Computed values

Te3I4Br4 (C2/m) by optB86b-vdW => formation energy -0.13 eV atom⁻¹
Cs2LuF5 (I-4m2) by hybrid DFT (HSE06) => theoretical minimum direct band gap 6.75 eV
AlB2-type niobium diboride (P6/mmm), (11-20)-plane biaxial strain: +2% by DFT (r2SCAN) => lowest Γ-point phonon frequency excluding acoustic modes (imaginary reported as negative) 376.8 cm^-1, EPC constant λ 0.919, electronic mean free path at T = 300 K 5.413 nm; vs lab value: unstrained NbB2 (P6/mmm): electron–phonon coupling constant = 0.36 (polycrystal, by McMillan's formula, McMillan formula from calorimetric Tc and Debye temperature)
matlockite-type BaFI (P4/nmm) by DFT-PBE => volume 30.1 A^3/atom; vs lab value: volume = 28.74 Å³/atom (diffraction)
LaTeBr (P4/nmm) by QSGW with the vertex => Eg (QSGW with vertex corrections) 1.57 eV, Eg^dir (QSGW + vertex) 1.57 eV
TiHCl (R-3m) by PBEsol+DMFT at 600 K, paramagnetic => mass enhancement m*/m from DFT+DMFT 1.4, DMFT electronic specific heat coefficient per formula unit 4.6 mJ/(mol K²), largest DMFT instantaneous local moment m_inst along the spin quantisation axis 1.63 Bohr magnetons, maximum persistent local magnetic moment along one axis in the paramagnetic state (DMFT) 0.3 Bohr magnetons, DMFT spectral gap in the paramagnetic state 0.0 eV
zirconium(II) chloride (Pnma) by r²SCAN+rVV10 => volume 22.4 A^3/atom; vs lab value: ZrCl2 (R3m): volume = 21.33 Å³/atom (diffraction)
Zn4SO3 (P-43m) by DFT-PBEsol => ρ_calc 5.277 g/cm3, mean nearest-neighbour distance 2.036 Å, lattice parameter a 4.755 Å, avg. distance from S to its 4 NNs 2.232 Å, avg. distance from O to its 4 NNs 2.008 Å
Tl2AgI3 (R-3) by HSEsol => theoretical minimum direct band gap 3.16 eV, theoretical band gap with SOC 2.69 eV, ρ_calc 7.34 g/cm3, energy above the convex hull of competing phases -4 meV atom⁻¹
WTaGeSi3 (Cm) by PET-MAD-S 1.6 (machine-learned potential) => lowest Γ-point phonon frequency excluding acoustic modes (imaginary reported as negative) 142.9 cm^-1
BaFeO3 (R3m) by DFT (r2SCAN) => max. atomic moment 3.61 Bohr magnetons, saturation magnetization 0.27 T; vs lab value: BaFeO3 (cubic perovskite, Pm-3m): saturation moment per atom = 0.7 μB (powder, in a saturating field, magnetisation)
ordered Sc0.5In0.5N (R3m) by PW91 => electron band mass 0.21 m_0
PSeCl (P21/c) by HSE06+D3 => theoretical minimum direct band gap 2.89 eV, ρ_calc 3.12 g/cm3, energy above the convex hull of competing phases 57 meV atom⁻¹
Rb2LiGaF6 (Fm-3m) by DFT (r2SCAN) => bulk modulus 50 GPa
GeAsSe (Pnna), sheet, 3 layers by PBE+D3(BJ) => theoretical energy gap 1.56 eV
TlPrHgTe3 (R3m) by hybrid DFT (HSE06) => HSE06 bulk modulus 31 GPa, G_HSE06 14 GPa, E (HSE06) 36 GPa